{"formula": "low cristobalite (SiO2)", "case": "at 1.5 GPa", "experiment": "SiO2 (cristobalite (low-temperature form), P41212) at ambient pressure: heat capacity = 10.56 cal/(mol K) (298 K); SiO2 (α-cristobalite, P41212) at ambient pressure: linear thermal expansion coefficient = 12.5 10⁻⁶/K (293 to 373 K); SiO2 (α-quartz, P3121) at ambient pressure: Grüneisen parameter = 0.668 (293 K, from measured expansion, bulk modulus and heat capacity); SiO2 (β-cristobalite, P41212) at ambient pressure: standard entropy = 10.19 cal/(mol K) (298 K, low-temperature form, below 523 K)", "xc": "DFT-PBEsol", "lowest optical phonon frequency at Γ (imaginary shown as negative) [cm^-1]": 71.77, "direction-averaged CLTE at 300 K [10⁻⁶/K]": 18.71, "average Grüneisen parameter at 300 K": 0.546, "Cp(300 K) [J/(mol K)]": 45.21, "entropy at 298.15 K [J/(mol K)]": 44.64}
{"formula": "hcp Mg", "sg": "P63/mmc", "experiment": "linear thermal expansion coefficient = 25.2 10⁻⁶/K (293 K, 99.8% pure), Grüneisen parameter = 1.51 (298 K, from measured expansion, compressibility, heat capacity), heat capacity = 24.62 J/(mol K) (hcp, 293 K), standard entropy = 7.77 cal/(mol K) (298 K, heat capacity integration)", "xc": "DFT-PBEsol", "direction-averaged CLTE at 300 K [10⁻⁶/K]": 23.14, "average Grüneisen parameter at 300 K": 1.508, "Cp(300 K) [J/(mol K)]": 24.49, "entropy at 298.15 K [J/(mol K)]": 31.52}
{"formula": "Fr2TeAt6", "sg": "Fm-3m, No. 225", "xc": "r²SCAN+rVV10, harmonic, at constant volume", "harmonic heat capacity CV at 298 K (r2SCAN) [J/(mol K)]": 223.2}
{"formula": "Cu3ScSe3", "sg": "R-3, No. 148", "xc": "a learned potential, harmonic, on a structure that the potential relaxed and DFT didn't", "edge ratio ν_high/ν_low of the lowest-lying vibrational band gap predicted by an ML potential (1 for a gapless spectrum)": 1.04, "ZPE (MLIP) [meV per atom]": 26.2, "S_vib (298 K, MLIP) [J/(mol K)]": 265.3}
{"formula": "B2 LaMg", "sg": "Pm-3m", "xc": "PBEsol, quasi-harmonic to first order, at constant pressure", "isobaric heat capacity Cp at 300 K (PBEsol) [J/(mol K)]": 50.0}
{"formula": "NbIrCo2", "sg": "P4/mmm, No. 123", "xc": "DFT-PBEsol", "lowest optical phonon frequency at Γ (imaginary shown as negative) [cm^-1]": 150.4, "direction-averaged CLTE at 300 K [10⁻⁶/K]": 7.302, "average Grüneisen parameter at 300 K": 2.022, "Cp(300 K) [J/(mol K)]": 96.36, "entropy at 298.15 K [J/(mol K)]": 118.04}
{"formula": "cubic NbC", "experiment": "Sommerfeld coefficient = 2.6 mJ/(mol K²) (low-temperature specific heat)", "xc": "PBEsol with the coupling to phonons", "γ [mJ/(mol K²)]": 3.02}
{"formula": "ordered Hf0.8Zr0.2H", "sg": "I-4m2, No. 119", "case": "element: H", "xc": "a learned potential, harmonic, at constant volume, on a structure that the potential relaxed and DFT didn't", "harmonic vibrational heat capacity at T = 298 K using a machine-learning force field (MLFF) [J/(mol K)]": 26.2}
{"formula": "LiIO3", "sg": "P63", "experiment": "linear thermal expansion coefficient = 28 10⁻⁶/K (in the basal plane, 298 K), linear thermal expansion coefficient = 48 10⁻⁶/K (along c, 298 K), heat capacity = 106 J/(mol K) (hexagonal)", "xc": "DFT-PBEsol", "lowest optical phonon frequency at Γ (imaginary shown as negative) [cm^-1]": 111.6, "direction-averaged CLTE at 300 K [10⁻⁶/K]": 29.01, "linear thermal expansivity normal to the c-axis at 300 K [10⁻⁶/K]": 21.66, "αc at 300 K [10⁻⁶/K]": 43.70, "average Grüneisen parameter at 300 K": 1.300, "Cp(300 K) [J/(mol K)]": 100.35}
{"formula": "MgNi3B2", "sg": "P6222", "xc": "a learned potential, quasi-harmonic to first order, at constant pressure, on a structure that the potential relaxed and DFT didn't", "Cp at 300 K (MLIP) [J/(mol K)]": 121.8}
{"formula": "Na3PO4", "sg": "R3c", "experiment": "Na3PO4 (tetragonal, P-421c): heat capacity = 153.47 J/(mol K) (298 K)", "xc": "a learned potential, harmonic, at constant volume, on a structure that the potential relaxed and DFT didn't", "harmonic vibrational heat capacity at T = 298 K using a machine-learning force field (MLFF) [J/(mol K)]": 146.4}
{"formula": "HfPdSi", "sg": "Pnma", "xc": "PET-OMAD-S (machine-learned potential)", "lowest optical phonon frequency at Γ (imaginary shown as negative) [cm^-1]": 104.3, "direction-averaged CLTE at 300 K [10⁻⁶/K]": 8.885, "average Grüneisen parameter at 300 K": 1.843, "Cp(300 K) [J/(mol K)]": 69.21, "entropy at 298.15 K [J/(mol K)]": 91.05}